titanium monosilicide (TiSi) (Cmcm) was studied in PET-OMAD-S (machine-learned potential), where its lowest zone-centre optic mode frequency (negative when imaginary) equals 190.8 1/cm, its orientation-averaged linear thermal expansion coefficient αL(300 K) equals 8.624 ppm/K, its Grüneisen constant γ at 300 K equals 1.524, its Cp(300 K) equals 42.66 J/(mol K) and its standard entropy at 298.15 K equals 41.38 J/(mol K). Measurements on TiSi (Pnma) find a linear thermal expansion coefficient of 8.8 10⁻⁶/K (293 to 643 K), a heat capacity of 45.4 J/(mol K) (298 K) and a standard entropy of 48.953 J/(mol K) (298 K). Within PBEsol+DMFT, Zr5MoSi4 (P4/m) is found to have a γ of 10.09 mJ/(mol K²). Within r2SCAN, Nd3Os2O10 (C2/m) is found to have a ΔE_hull of 0.0 meV/atom, a N(EF) of 0.21 per eV per atom, a band value of the electronic specific heat coefficient of 7.5 mJ/(mol K²), a density of 8.48 g/cc, a net non-4f magnetic moment of 0.00 μB per formula unit and a formation enthalpy with spin-orbit coupling of -2.469 eV atom⁻¹. Within PBEsol+DMFT, NiAuPb2 (P-3m1) (-2.4% biaxial strain in the (10-10) plane) is found to have a γ of 5.596 mJ/(mol K²). Within r2SCAN, PdNi₁₅Ge₄ (P4/mmm) is found to have a ΔE_hull of 47 meV/atom, an atomization energy per atom of 4.64 eV atom⁻¹, a N(EF) of 0.76 per eV per atom, a band value of the electronic specific heat coefficient of 35.8 mJ/(mol K²) and a density of 9.48 g/cc. NiYb (Pnma) was studied in r2SCAN, where its ΔE_hull equals 4 meV/atom, its atomization energy per atom equals 3.60 eV atom⁻¹, its N(EF) equals 2.07 per eV per atom, its band value of the electronic specific heat coefficient equals 9.76 mJ/(mol K²), its density equals 9.78 g/cc and its formation enthalpy with spin-orbit coupling equals -0.300 eV atom⁻¹. In experiments on NiYb (Pnma), the formation enthalpy is -56 kJ/mol (direct reaction calorimetry). Within r2SCAN, Zn₃LiRb₄F₁₂ (Im3̄m) is found to have a ΔE_hull of 0.0 meV/atom, an atomization energy per atom of 3.73 eV atom⁻¹, a N(EF) of 0.30 per eV per atom, a band value of the electronic specific heat coefficient of 14.0 mJ/(mol K²) and a density of 4.66 g/cc. Within r2SCAN, GaPd₂Mg₂ (Immm) is found to have a ΔE_hull of 29 meV/atom, an atomization energy per atom of 3.51 eV atom⁻¹, a N(EF) of 0.35 per eV per atom, a band value of the electronic specific heat coefficient of 4.10 mJ/(mol K²) and a density of 6.35 g/cc. Zn₃Cu₂Pd₂ (C2/m) was studied in r2SCAN, where its ΔE_hull equals 42 meV/atom, its atomization energy per atom equals 3.25 eV atom⁻¹, its N(EF) equals 0.26 per eV per atom, its band value of the electronic specific heat coefficient equals 4.27 mJ/(mol K²) and its density equals 9.59 g/cc. Within r2SCAN, AlZn₃Ti₄ (Pmmm) is found to have a ΔE_hull of 0.0 meV/atom, an atomization energy per atom of 3.65 eV atom⁻¹, a N(EF) of 0.46 per eV per atom, a band value of the electronic specific heat coefficient of 8.56 mJ/(mol K²) and a density of 5.53 g/cc. Li4RhPdTl2 (P-4m2) was studied in r2SCAN, where its ΔE_hull equals 0.0 meV/atom, its atomization energy per atom equals 2.82 eV atom⁻¹, its N(EF) equals 0.39 per eV per atom, its band value of the electronic specific heat coefficient equals 7.36 mJ/(mol K²), its density equals 8.25 g/cc and its formation enthalpy with spin-orbit coupling equals -0.344 eV atom⁻¹. Within PBEsol+DMFT, Y3Ni3Sn (Cmcm) is found to have a γ of 11.760 mJ/(mol K²). Within PBEsol+DMFT, the (001) surface of Ti₅C₄O (Immm) (15.2 Å film) is found to have a γ of 7.88 mJ/(mol K²). PtCo₄Nb (F4̄3m) was studied in r2SCAN, where its ΔE_hull equals 30 meV/atom, its atomization energy per atom equals 5.38 eV atom⁻¹, its N(EF) equals 1.03 per eV per atom, its band value of the electronic specific heat coefficient equals 14.58 mJ/(mol K²), its density equals 11.52 g/cc and its formation enthalpy with spin-orbit coupling equals -0.205 eV atom⁻¹. ZrNiCu4 (F-43m) (on the lattice of ZrAuCu4) was studied in PBEsol+DMFT, where its γ equals 5.232 mJ/(mol K²). beta-Ni₃Sb was studied in r2SCAN, where its ΔE_hull equals 68 meV/atom, its atomization energy per atom equals 4.19 eV atom⁻¹, its N(EF) equals 0.61 per eV per atom, its band value of the electronic specific heat coefficient equals 5.72 mJ/(mol K²), its density equals 9.81 g/cc and its formation enthalpy with spin-orbit coupling equals -0.055 eV atom⁻¹. In experiments on Ni3Sb (δ, Pmmn), the formation enthalpy is -75.3 kJ/mol. Within r2SCAN+rVV10, Cr₂MnGeTe₆ (R3) is found to have a ΔE_hull of 92 meV/atom, an atomization energy per atom of 3.30 eV atom⁻¹, a N(EF) of 0.29 per eV per atom, a band value of the electronic specific heat coefficient of 6.9 mJ/(mol K²), a density of 6.31 g/cc and a formation enthalpy with spin-orbit coupling of -0.290 eV atom⁻¹. Sc8IrGa2 (C2/m) was studied in r2SCAN, where its ΔE_hull equals 64 meV/atom, its atomization energy per atom equals 4.59 eV atom⁻¹, its N(EF) equals 0.44 per eV per atom, its band value of the electronic specific heat coefficient equals 11.6 mJ/(mol K²), its density equals 4.95 g/cc and its formation enthalpy with spin-orbit coupling equals -0.498 eV atom⁻¹. Within r2SCAN+rVV10, PaSr₂Cs₃S₆ (C2/m) is found to have a constant-volume heat capacity at 50 K of 115 J/(mol K), a constant-volume heat capacity at 100 K of 206 J/(mol K), a constant-volume heat capacity at 200 K of 268 J/(mol K), a constant-volume heat capacity at 298 K of 284 J/(mol K), a constant-volume heat capacity at 600 K of 295 J/(mol K) and a constant-volume heat capacity at 1000 K of 298 J/(mol K). Within r2SCAN, IrNiW (Imm2) is found to have a ΔE_hull of 45 meV/atom, an atomization energy per atom of 6.78 eV atom⁻¹, a N(EF) of 0.62 per eV per atom, a band value of the electronic specific heat coefficient of 4.35 mJ/(mol K²), a density of 17.81 g/cc and a formation enthalpy with spin-orbit coupling of -0.193 eV atom⁻¹. Within r2SCAN, CoFe₃ (Cmmm) is found to have a ΔE_hull of 51 meV/atom, an atomization energy per atom of 4.76 eV atom⁻¹, a N(EF) of 0.42 per eV per atom, a band value of the electronic specific heat coefficient of 3.96 mJ/(mol K²) and a density of 8.18 g/cc. Within PBEsol+DMFT, VTa₃Ti₄N₄ (I4mm) is found to have a γ of 16.80 mJ/(mol K²). InPd₅Mg₂Si₂ (P4/mbm) was studied in r2SCAN, where its ΔE_hull equals 60 meV/atom, its atomization energy per atom equals 4.18 eV atom⁻¹, its N(EF) equals 0.32 per eV per atom, its band value of the electronic specific heat coefficient equals 7.5 mJ/(mol K²) and its density equals 7.68 g/cc. SrTiIrO6 (P312) was studied in r2SCAN, where its constant-volume heat capacity at 50 K equals 33.3 J/(mol K), its constant-volume heat capacity at 100 K equals 75.6 J/(mol K), its constant-volume heat capacity at 200 K equals 136.8 J/(mol K), its constant-volume heat capacity at 298 K equals 171.0 J/(mol K), its constant-volume heat capacity at 600 K equals 207.9 J/(mol K) and its constant-volume heat capacity at 1000 K equals 217.8 J/(mol K). Within r2SCAN+rVV10, harmonic, InZn₂Ca₆ (P6̄2m) is found to have a first phonon band gap edge ratio from r2SCAN (upper/lower, 1 when there is no gap) of 1.05, a ZPVE (r²SCAN) of 22.3 meV/atom and a vibrational entropy S_vib at 298 K (r2SCAN) of 372.6 J/(mol K). Within r2SCAN+rVV10, Bi₃SbS₆ (P2₁/m) is found to have a vib. entropy (50 K) of 68 J/(mol K), a vib. entropy (100 K) of 157 J/(mol K), a vib. entropy (200 K) of 293 J/(mol K), a vib. entropy (298 K) of 384 J/(mol K), a vib. entropy (600 K) of 553 J/(mol K) and a vib. entropy (1000 K) of 680 J/(mol K). Within PBEsol+DMFT, AlTaTi (P6₃/mmc) is found to have a γ of 2.679 mJ/(mol K²). FeNbB₃ (Cmcm) was studied in r2SCAN, where its ΔE_hull equals 24 meV/atom, its atomization energy per atom equals 6.48 eV atom⁻¹, its N(EF) equals 0.30 per eV per atom, its band value of the electronic specific heat coefficient equals 3.55 mJ/(mol K²) and its density equals 6.82 g/cc. Within r2SCAN, Ga₄Ca₂Ba (Immm) is found to have a ΔE_hull of 35 meV/atom, an atomization energy per atom of 3.03 eV atom⁻¹, a N(EF) of 0.61 per eV per atom, a band value of the electronic specific heat coefficient of 10.08 mJ/(mol K²) and a density of 4.25 g/cc. NiCu₅Pt₄Ir₄ (P1) was studied in PBEsol+DMFT, where its γ equals 40.01 mJ/(mol K²). Within PBEsol+DMFT, Ni₂LiSb (Fm3̄m) is found to have a γ of 6.660 mJ/(mol K²). VInF₃ (Pm3̄m) was studied in r2SCAN+U, where its constant-volume heat capacity at 50 K equals 44.0 J/(mol K), its constant-volume heat capacity at 100 K equals 75.0 J/(mol K), its constant-volume heat capacity at 200 K equals 102.5 J/(mol K), its constant-volume heat capacity at 298 K equals 112.5 J/(mol K), its constant-volume heat capacity at 600 K equals 121.5 J/(mol K) and its constant-volume heat capacity at 1000 K equals 123.5 J/(mol K).